{"compound": "K4Y3NpS8", "space_group": "R-3m", "method": "r2SCAN+rVV10", "calculated Eg [eV]": 0.93}
{"compound": "wurtzite MnO", "space_group": "P63mc", "method": "HSE06", "calculated Eg [eV]": 1.96, "experiment": "MnO (manganosite, Fm-3m): band gap 3.6 eV"}
{"compound": "Hf2TaFe4Ge4", "space_group": "Immm", "method": "r2SCAN", "calculated Eg [eV]": 0.00}
{"compound": "3R-molybdenum diselenide", "method": "DD-RSH-CAM", "calculated Eg [eV]": 1.34, "experiment": "MoSe2 (3-layer polytype, R3m): optical gap 1.4 eV (nanostructure, 2 layers, 4 K, photoluminescence)"}
{"compound": "Tl5CmS4", "space_group": "C2/m", "method": "r2SCAN+rVV10", "calculated Eg [eV]": 0.71}
{"compound": "Na3Cu(CO3)(PO4)", "space_group": "P21/m", "method": "HSE06", "calculated Eg [eV]": 4.08}
{"compound": "Sc6RhO12", "space_group": "R-3", "method": "HSE06", "calculated Eg [eV]": 1.42}
{"compound": "Fe3S", "space_group": "I-4", "method": "GAM", "calculated Eg [eV]": 0.00}